DFT results

Q: What does r²SCAN give for tetragonal In$_{5}$RuZr (#123)?
A: The states at the Fermi level is 0.39 per eV per atom.

Q: What does r²SCAN give for hexagonal AlPO$_{4}$ (#180) (remark: has imaginary modes)?
A: The electronic permittivity is 2.20, the refractive index is 1.48, the birefringence is 0.006, the reflectance below the gap is 0.038, the electronic polarisability is 5.81 Å³ per formula unit and the highest polar longitudinal frequency is 1272 cm-1.
In experiments on AlPO4 (P3221), the electronic permittivity is 2.32 (in the basal plane, optical value quoted from Weber's handbook). In experiments on AlPO4 (berlinite), the refractive index is 1.529 (at 589 nm, single tabulated index).

Task: estimate the r²SCAN result for Hf3Ir2AuAl3 (P-62m).
Answer: unscreened plasma energy of free electrons 3.40 eV, least unscreened plasma energy over polarisations 0.70 eV, lowest plasmon 17.42 eV, sunlight absorbed by an opaque piece 44 %, daylight through a 10 nm film 21 % and width of hyperbolic range 0.60 eV

Q: What does PBEsol+DMFT give for a (100) surface slab of NiPt$_{2}$W (film thickness ca. 10 Å, Miller indices {110} in the underlying tetragonal lattice, Pd substitution at the outermost Ni positions)?
A: The largest lasting moment of a d shell in the paramagnet is 0.065 μB, the largest instantaneous moment of a d shell is 1.022 μB and the mass enhancement of the quasiparticles is 1.071.

Task: estimate the r²SCAN result for hexagonal CoCN$_{2}$ (#194).
Answer: volume 10.2 Å³ per atom
In experiments on it, the volume is 10.49 Å³/atom (293 K, diffraction).

Task: estimate the r²SCAN+rVV10 result for monoclinic BeCdTe$_{2}$ (#8) (at 600 kelvin).
Answer: frequency below which heat is carried in 100 nm grains (50%) 42 cm-1 and frequency below which heat is carried in 100 nm grains (90%) 104 cm-1

Task: estimate the r²SCAN result for filled skutterudite Ru$_{4}$YP$_{12}$.
Answer: resistivity at 300 K 260.0 μΩ cm

Task: estimate the HSE06 result for trigonal Nb$_{3}$Br$_{7}$Cl (#156).
Answer: sizes of the largest moments within atomic spheres (Nb) 0.17 μB

Task: estimate the r²SCAN with HSE06 band edges result for the point defect Si$_\text{Al}$ in YAB (YAl$_{3}$B$_{4}$O$_{12}$) (#155).
Answer: emission width at 300 K (hole capture at charge 0) 1.11 eV

Task: estimate the B3LYP result for β-Ga$_{2}$Se$_{3}$ (#9).
Answer: theoretical band gap 2.16 eV
When Ga2Se3 (Cc) is measured, the band gap is 2.04 eV (β, 77 K, indirect, electroabsorption).

Q: What does MACE-MPA-0 (machine-learned potential) give for the point defect Sn$_\text{In}$ (next to 4 Ca, 2 Ga and 6 In) in tetragonal ordered CaIn$_{2.5}$Ga$_{0.5}$ (#139) (1 out of 20)?
A: The substitution energy is -0.14 eV.

Task: estimate the r²SCAN result for LaTiAs (P4/nmm).
Answer: states at the Fermi level per eV per atom of its element (La 5d) 0.29, states at the Fermi level per eV per atom of its element (La 4f) 0.051, states at the Fermi level per eV per atom of its element (Ti 3d) 0.95, states at the Fermi level per eV per atom of its element (As 4s) 0.004 and states at the Fermi level per eV per atom of its element (As 4p) 0.059

Q: What does HSE06 + SOC give for positive charge carriers (holes) in cubic Ca$_{6}$Ge$_{2}$NF (#225)?
A: The Seebeck coefficient at 600 K (doping 1e+18 per cm³) is 483 μV/K, the Seebeck coefficient at 600 K (doping 1e+19 per cm³) is 294 μV/K, the Seebeck coefficient at 600 K (doping 1e+20 per cm³) is 143 μV/K and the Seebeck coefficient at 600 K (doping 1e+21 per cm³) is 55 μV/K.

Q: What does r²SCAN give for rhombohedral NiLaO$_{3}$?
A: The net moment is 0.20 μB per atom.

Task: estimate the rVV10 result for oxammite (C$_{2}$H$_{10}$N$_{2}$O$_{5}$).
Answer: theoretical smallest direct gap 3.314 eV

Task: estimate the r²SCAN+rVV10 result for tetragonal BiCa$_{2}$Ba$_{2}$PO (#107).
Answer: hole mass (in the ab plane) 0.22 m_e and hole mass (along c) 2.8 m_e

Q: What does r²SCAN give for Hf2Ru5ZnB2 (P4/mbm)?
A: The interband ε2 (3 eV) is 21 and the interband ε2 (5 eV) is 11.

Task: estimate the r²SCAN result for rhombohedral SnLi$_{8}$O$_{6}$ (#148).
Answer: hole mass (in the ab plane) 2.5 m_e and hole mass (along c) 6.0 m_e

Task: estimate the r²SCAN result for monoclinic PdMgY$_{2}$O$_{5}$ (#13).
Answer: volume 13.4 Å³ per atom

Q: What does r²SCAN+rVV10 give for triclinic BaAs$_{2}$F$_{12}$ (#1)?
A: The highest phonon frequency is 784 cm-1, the highest longitudinal phonon frequency at gamma is 784 cm-1, the mean phonon frequency is 334 cm-1, the Debye temperature of the mean phonon frequency is 640 K, the widest phonon gap is 88 cm-1 and the zero point energy is 62.1 meV/atom.

Q: What does r²SCAN+U give for olivine MnLiPO$_{4}$?
A: The electron density of states mass is 0.54 m_e, the effective density of conduction states at 300 K is 1e+19 per cm³, the distance to the next conduction band of its spin is 0.64 eV, the hole mass is 6.4 m_e, the hole density of states mass is 8.6 m_e and the effective density of valence states at 300 K is 6.3e+20 per cm³.

Q: What does r²SCAN give for tetragonal NiTa$_{7}$ (#139)?
A: The volume is 17.2 Å³ per atom.

Q: What does r²SCAN give for the 119Sn Mössbauer spectrum of monoclinic SnInAgMg (#8)?
A: The isomer shift against CaSnO3 or SnO2 (Sn) is 2.09 mm/s, the quadrupole splitting (Sn) is -0.65 mm/s, the field gradient Vzz (Sn) is 7.33 ×10²¹ V/m² and the field gradient's asymmetry (Sn) is 0.62.

Q: What does r²SCAN+U give for ordered spinel Mn$_{3}$MgLi$_{2}$O$_{8}$?
A: The shear modulus is 78.5 GPa, the Young's modulus is 197 GPa, the Poisson ratio is 0.25, the density is 4.02 g/cm³, the hydrostatic bulk modulus is 132 GPa and the universal anisotropy index is 0.31.

Q: What does r²SCAN give for Nb3In (P4/mmm)?
A: The mean interband ε2 from 800 to 2500 nm is 39.

Task: estimate the r²SCAN result for tetragonal InZn$_{3}$Mg$_{4}$Ba$_{2}$ (#115).
Answer: magnetisation 0.027 T and spin polarisation at Fermi level 5 %

Task: estimate the r²SCAN result for La6NiIr3 (P21/m).
Answer: energy of formation -0.60 eV per atom

Q: What does r²SCAN+rVV10 give for triclinic C$_{14}$H$_{13}$Cl$_{2}$NO$_{2}$S (#2)?
A: The volume is 10.4 Å³ per atom.

Q: What does r²SCAN+rVV10 give for P63/mmc Ti(10-10) on Pnma PdGe(011)?
A: The work of separation is 3.39 J/m², the shortest distance across is 2.46 Å and the contact potential is -0.66 eV.

Task: estimate the r²SCAN+rVV10 result for orthorhombic SrK$_{2}$CsCl$_{5}$ (#71).
Answer: energy above hull 74 meV/atom, cohesive energy 3.69 eV/atom and density 2.51 g/cm³

Q: What does r²SCAN give for LaFeIn (C2/m)?
A: The mean spins with what they induce (Fe) is 1.96 μB.

Task: estimate the r²SCAN+rVV10 shifted to the HSE06 gap result for monoclinic C$_{4}$H$_{3}$BrN$_{2}$O (#14).
Answer: refractive index at long wavelengths 1.86, electronic permittivity 3.45, refractive index at 589 nm 1.92, birefringence at long wavelengths 0.532, birefringence at 589 nm 0.585 and Abbe number 17